Simulation summary

Task: estimate the a fit to the RPA's screening (on r2SCAN's bands) result for SrO<sub>2</sub> (space group R-3, no. 148).
Answer: inverse screening length 1.28 Å⁻¹

Q: What does r2SCAN+rVV10 give for C<sub>34</sub>H<sub>35</sub>N<sub>3</sub>O<sub>2</sub> (space group P1, no. 1)?
A: The electron band mass is 12.00 m₀.

Q: What does r2SCAN+SOC give for C<sub>14</sub>H<sub>18</sub>Cl<sub>2</sub>N<sub>2</sub>Pt (space group P2<sub>1</sub>/c, no. 14)?
A: The VB spin splitting is 0.00 meV, the VB spin-splitting coefficient α is 0.00 eV Å, the spin splitting of the conduction band is 0.00 meV and the spin-splitting coefficient α for conduction electrons is 0.00 eV Å.

Q: What does HSE06 give for ordered ScTe<sub>0.5</sub>Se<sub>0.5</sub> (space group P4/mmm, no. 123)?
A: The calculated band-gap energy is 0.0 eV.

Task: estimate the r2SCAN result for Ti5InGa4 (space group P4/mmm).
Answer: elastic tensor component C<sub>11</sub> 210 GPa, elastic tensor component C<sub>12</sub> 63.9 GPa, elastic tensor component C<sub>13</sub> 90.7 GPa, elastic tensor component C<sub>33</sub> 185 GPa, elastic tensor component C<sub>44</sub> 106 GPa and elastic tensor component C<sub>66</sub> 50.0 GPa

Task: estimate the PBEsol result for Ru<sub>2</sub>Te<sub>3</sub> (space group R-3, no. 148) (remark: without LO-TO splitting).
Answer: top zone-centre optical mode 217 cm-1

Q: What does r2SCAN give for Pt<sub>2</sub>Mg<sub>3</sub>Ge<sub>2</sub> (space group Pbcm, no. 57)?
A: The first-neighbor distance r(Pt–Ge) is 2.45 angstrom, the first-neighbor distance r(Mg–Ge) is 2.77 angstrom and the first-neighbor distance r(Mg–Pt) is 2.79 angstrom.

Task: estimate the r2SCAN result for Ni<sub>4</sub>Co<sub>3</sub>LiH<sub>2</sub> (space group P-3m1, no. 164).
Answer: shear elastic modulus 77 GPa and Young's modulus 201 GPa

Task: estimate the BEEF-vdW result for Be<sub>2</sub>Co<sub>2</sub>Fe<sub>4</sub>NbSc<sub>3</sub> (space group Cm, no. 8).
Answer: net magnetization 0.0 μB/atom

Q: What does optPBE-vdW give for ordered Zn<sub>0.5</sub>Cd<sub>0.5</sub>O<sub>2</sub> (space group P2<sub>1</sub>/c, no. 14) (remark: doubtful)?
A: The electron band mass is 1.36 m₀.

Q: What does r2SCAN give for Mg5SeS4 (space group I4/mmm)?
A: The bulk modulus B<sub>0</sub> is 76 GPa.

Task: estimate the MS-B86bl result for the (0001) surface of AuCo<sub>2</sub>Sc<sub>4</sub> (space group R-3m, no. 166) (14.2-Å-thick slab) (remark: doubtful: it includes the strain energy of another functional's geometry).
Answer: specific surface energy 1.1 J m-2

Q: What does Stillinger-Weber (force field) give for ordered Zn<sub>0.6</sub>Hg<sub>0.4</sub>S<sub>0.8</sub>Te<sub>0.2</sub> (space group Imm2, no. 44)?
A: The bulk modulus B<sub>0</sub> is 79 GPa.

Task: estimate the r2SCAN shifted to the HSE06 gap result for green phase BaTm2CuO5.
Answer: refractive index in the long-wavelength limit 2.00, ε<sub>inf</sub> 3.99, refractive index at a wavelength of 589 nm 2.04, double refraction at long wavelengths 0.080, optical anisotropy Δn (589 nm) 0.103 and Abbe number V<sub>d</sub> 27

Q: What does r2SCAN+rVV10 give for C14H13NO4S (space group P-1)?
A: The energy above the convex hull is 203 meV/atom, the cohesive energy per atom is 5.03 eV atom⁻¹ and the mass density is 1.54 g/cm³.

Task: estimate the r2SCAN result for Pd<sub>5</sub>NbP (space group P4/mmm, no. 123).
Answer: ħω_p 2.77 eV, root mean square (RMS) electron velocity on the Fermi surface 2.53 ×10⁵ m/s, resistivity–mean free path product (ρλ) 17.8 ×10⁻¹⁶ Ω m², smallest intraband plasma frequency 2.14 eV, highest plasma frequency ω<sub>p</sub> in any direction 3.04 eV and electrical resistivity times electron mean free path (ρ·λ) for transport along the best axis 14.3 ×10⁻¹⁶ Ω m²

Q: What does PET-OMat-S (machine-learned potential) give for Pt<sub>3</sub>WS<sub>8</sub> (space group P-3m1, no. 164) (remark: doubtful: it includes the strain energy of another functional's geometry)?
A: The ΔE<sub>f</sub> is -0.4 eV atom⁻¹.

Q: What does Stillinger-Weber (force field) give for ZnS (space group P3m1, no. 156)?
A: The atomic volume is 20 A^3/atom.
Experiment gives ZnS (10-layer polytype, P63mc) a volume of 19.76 Å³/atom (diffraction).

Task: estimate the PET-OMAD-S (machine-learned potential) result for Cr3Si-type RhNb<sub>3</sub>.
Answer: G<sub>Hill</sub> 73.00 GPa, Young's modulus (Voigt–Reuss–Hill average) 193.3 GPa, elastic stiffness constant C<sub>11</sub> 320.3 GPa, elastic stiffness constant C<sub>12</sub> 114.1 GPa, elastic stiffness constant C<sub>44</sub> 57.76 GPa and Poisson's ratio (Voigt–Reuss–Hill average) 0.324

Q: What does r2SCAN+rVV10 give for La6Pt2AsSe3 (space group C2/m)?
A: The CIELAB lightness L* is 55, the a* coordinate in CIELAB color space is -5, the b* is -7 and the C* value in CIELAB color space is 8.

Q: What does BLYP give for TaNi7 (space group Fm-3m)?
A: The density of states within about 0.2 eV of the Fermi energy is 1.233 states/eV per atom, the spin polarisation near the Fermi level is -23.57 % and the maximum atom-resolved spin moment is 0.295 μB.

Task: estimate the r2SCAN+rVV10 result for Sn<sub>2</sub>GeTe<sub>3</sub> (space group Immm, no. 71) (remark: has imaginary modes; without LO-TO splitting).
Answer: top zone-centre optical mode 124 cm-1

Q: What does r2SCAN give for Ni4Pt2Ga (space group P1)?
A: The N_3d(E<sub>F</sub>) of Ni in states/(eV·Ni atom) is 0.87, the N_5d(E<sub>F</sub>) of Pt in states/(eV·Pt atom) is 0.50, the N_4s(E<sub>F</sub>) of Ga in states/(eV·Ga atom) is 0.063 and the N_4p(E<sub>F</sub>) of Ga in states/(eV·Ga atom) is 0.22.

Task: estimate the r2SCAN+U result for K2FeNpO6 (space group Fm-3m).
Answer: 3p orbital population per K atom (occupied states) 6.0, normalized first moment of the occupied K 3p projected density of states about the VBM -11.48 eV, 3d orbital population per Fe atom (occupied states) 5.6, normalized first moment of the occupied Fe 3d projected density of states about the VBM -5.90 eV, 6d orbital population per Np atom (occupied states) 1.8 and normalized first moment of the occupied Np 6d projected density of states about the VBM -3.39 eV

Task: estimate the r2SCAN result for CuCo<sub>2</sub>Ta (space group P4/mmm, no. 123).
Answer: worst-axis ρ<sub>0λ</sub> 60.0 ×10⁻¹⁶ Ω m²

Q: What does GW (G0W0 from HSE06) give for NbYO<sub>4</sub> (space group P-4m2, no. 115)?
A: The calculated band-gap energy is 3.3 eV.
When NbYO4 (C2/c) is measured, the optical gap is 4.1 eV (absorbance spectrum).

Task: estimate the r2SCAN with HSE06 band edges result for a Be vacancy defect in ordered BeGeAs<sub>0.5</sub>P<sub>1.5</sub> (space group C2, no. 5) (in the growth environment that most promotes this defect).
Answer: formation energy (charge +2, Fermi level at VBM) 1.91 eV, formation energy (charge +1, Fermi level at VBM) 2.14 eV, formation energy (charge 0, Fermi level at VBM) 2.58 eV, formation energy (charge -1, Fermi level at VBM) 3.21 eV and formation energy (charge -2, Fermi level at VBM) 3.88 eV

Task: estimate the r2SCAN result for ordered Zr<sub>0.5</sub>Ti<sub>0.5</sub>O<sub>2</sub> (space group I4<sub>1</sub>md, no. 109).
Answer: m*<sub>DOS</sub> (electrons) 6.8 m₀, effective DOS N<sub>c</sub> (T = 300 K) 4.4e+20 cm⁻³, energy difference between the first and second conduction bands 0.00 eV, hole eff. mass 2.0 m₀, m<sub>dh</sub>* 2.1 m₀ and effective density of states for holes at T = 300 K 7.5e+19 cm⁻³

Q: What does HSE06 give for Tl2PbCl2F2 (space group I4/mmm)?
A: The calculated smallest direct band-gap energy E<sub>g</sub>,dir is 3.66 eV, the calculated band gap with SOC is 3.12 eV and the calculated SOC-corrected minimum direct gap is 3.12 eV.

Q: What does PET-OMAD-S (machine-learned potential) give for Sn<sub>3</sub>Se<sub>2</sub>Te (space group P-3m1, no. 164) (initial structure: P-3m1) (remark: doubtful: it includes the strain energy of another functional's geometry)?
A: The ΔE<sub>f</sub> is -0.4 eV atom⁻¹.

Q: What does PBEsol give for TiPd2Sn (space group I4/mmm) (remark: without LO-TO splitting)?
A: The top zone-centre optical mode is 203 cm-1.

Task: estimate the r2SCAN result for AlNi<sub>2</sub>Hf<sub>2</sub> (space group Cmmm, no. 65).
Answer: 5d orbital population per Hf atom (occupied states) 3.1, centroid of the occupied Hf 5d PDOS (E<sub>F</sub> = 0) -2.54 eV, 3d orbital population per Ni atom (occupied states) 8.8, centroid of the occupied Ni 3d PDOS (E<sub>F</sub> = 0) -2.48 eV, 3p orbital population per Al atom (occupied states) 2.5 and centroid of the occupied Al 3p PDOS (E<sub>F</sub> = 0) -2.80 eV